First-principles data

crystal, space group, case, functional, remark, result, observed
Mn₂ZnGe, No. 123, -, r²SCAN, -, maximum sphere-projected spin moment 3.51 Bohr magnetons; ΔE (lowest non-altermagnetic order minus lowest altermagnetic order) -2.6 meV per magnetic atom, -
LiFeSi₂O₆, No. 14, at 300 K, r2SCAN+U, -, heat-carrier mean free path (median) 20 nm; median group velocity vg of the heat carriers 3.7 km/s; median τph (heat carriers) 4.5 ps, -
Hf₃Ti₂In, No. 65, -, PET-MAD-S 1.6 (machine-learned potential), -, lowest zone-centre optic mode frequency (negative when imaginary) 98.28 cm-1, -
Mg3AlSn2, Cmmm, -, r²SCAN, -, unscreened free-electron (Drude) plasma energy 8.44 eV; smallest eigenvalue of the unscreened plasma frequency tensor 7.52 eV; energy of the lowest plasmon mode 13.09 eV; Q_LSP (−ε′/ε″) at 633 nm 0.53; opaque-surface solar absorptance α_sol 21 %; fraction of daylight transmitted by a 10-nm-thick film 14 %, -
Mg₁₂RhIn₃, No. 123, -, r²SCAN, -, volume-normalized absorption cross section of a small nanosphere in water (400–700 nm) 10 μm²/μm³; volume-normalized absorption cross section of a small nanosphere in water (700–1350 nm) 2.2 μm²/μm³, -
RuAl(110) contact to 1L-WS₂, -, -, r2SCAN+rVV10, -, unrelaxed work of separation W_sep 1.29 J m⁻²; interlayer distance 2.40 angstrom; work function Φ of the contact 4.86 eV; E_vac(with sheet) − E_vac(without sheet) -0.219 eV, -
Ir₂Au, No. 164, -, "Eliashberg theory (on r2SCAN's linear response, with PBEsol's spin-orbit correction)", -, "linear specific heat coefficient γel (r2SCAN, incl. any SOC correction) 7.73 mJ/(mol K²); anisotropic Eliashberg Tc with the r2SCAN functional (incl. SOC correction, if any) 0.3 K; total EPC strength 0.38; Tc (isotropic Migdal–Eliashberg) 0.0 K; λep⟨(ħω)²⟩ in r²SCAN, including any correction for spin–orbit coupling 94 meV²; Allen-Dynes logarithmic average frequency ωln (r2SCAN, any SOC correction included) 14.6 meV", -
TiO2(B), C2/m, interstitial Ti, r2SCAN with HSE06 band edges, further charges may be stable, photoluminescence linewidth at room temperature for recombination of a valence-band hole with the defect in charge state +3 0.59 eV, -
CsVO2(SeO3), P21, "(100) surface, ending in Cs over O, O, half a plane of O, V and Se", r²SCAN, -, surface energy σ 0.33 J m⁻², -
RbFe₂Cl₆, No. 5, -, r2SCAN+U+rVV10 shifted to the HSE06 gap, -, theoretical onset energy in excess of the band gap Eg 0.78 eV; direct optical absorption onset E_onset at 10 μm⁻¹ 3.08 eV; direct optical absorption coefficient α at λ = 589 nm 0.11 per μm; theoretical maximum power conversion efficiency of a 0.5 μm thick solar cell from direct absorption 9.2 %, -
AlGaN (Al content 18.75%)–InGaN (In content 12.5%) heterointerface on GaN(0001), -, -, HSE06 + spin-orbit coupling, -, Ec(In₀.₁₂₅Ga₀.₈₇₅N) - Ec(Al₀.₁₈₇₅Ga₀.₈₁₂₅N) -0.547 eV; theoretical bandgap of Al₀.₁₈₇₅Ga₀.₈₁₂₅N 3.572 eV; theoretical bandgap of In₀.₁₂₅Ga₀.₈₇₅N 2.746 eV, -
La2PtAuAl6, P4mm, -, PBEsol + spin-orbit coupling, -, "ħω_p,a 3.9 eV; Drude plasma energy ħω_p in the c direction 3.2 eV", -
CuGePS, No. 160, -, PBEsol, -, atomic volume 18.4 Å³/atom, -
TlYbF3, Pm-3m, -, r²SCAN, 4f levels left out, theoretical minimum vertical band gap 4.838 eV, -
Ti₄C₂S, No. 63, -, r²SCAN, -, titanium 3d density of states at the Fermi energy per eV per titanium atom 0.83; carbon 2p density of states at the Fermi energy per eV per carbon atom 0.084; sulfur 3p density of states at the Fermi energy per eV per sulfur atom 0.088, -
rock-salt LiCl, Fm-3m, on the r2SCAN structure, r2SCAN with spin-orbit coupling, -, theoretical Eg (direct) 7.25 eV, optical gap 8.6 eV (lowest absorption peak)
LaTe2, Pma2, -, HSE06 + spin-orbit coupling, -, intrinsic σ/τ at room temperature 10 ×10¹⁸ per Ω m s; intrinsic σ/τ at 600 K 21 ×10¹⁸ per Ω m s; intrinsic σ/τ at 900 K 34 ×10¹⁸ per Ω m s, -
La₂ZrRh₄Sb₃, No. 115, "neutral rhodium monovacancy (V_Rh) (site 1 of 3), 30-atom cell, from the pure elements", r²SCAN, -, E_form 0.90 eV, -
MgFeSi₂O₆, No. 15, -, r2SCAN+U, -, Vzz(Si) -3.83 ×10²¹ V/m²; (Vxx − Vyy)/Vzz at the Si site 0.44, -
ScPdCuGe2, I-4m2, -3.6% biaxial strain in the (001) plane, r²SCAN, -, lowest zone-centre optic mode frequency (negative when imaginary) 91.82 cm-1, -
Mg₅MnO₆, No. 12, -, r2SCAN+U, -, magnetic moment per atom 0.00 μB/atom, -
Pm-3m VTc(111) on P-3c1 Mg4Nb2O9(0001), -, -, r2SCAN+rVV10 with HSE06 band edges, this method failed a lab check: a barrier's change between two metals on one substrate, barrier height ΦBn 0.59 eV; barrier height ΦBp 4.65 eV, -
Ba₃Pt₄Zn₄, No. 217, -, r²SCAN, -, atomic volume 22.9 Å³/atom, -
RbHg₂TcBr₈, No. 2, -, r2SCAN+rVV10, -, magnetic moment per atom 0.00 μB/atom, -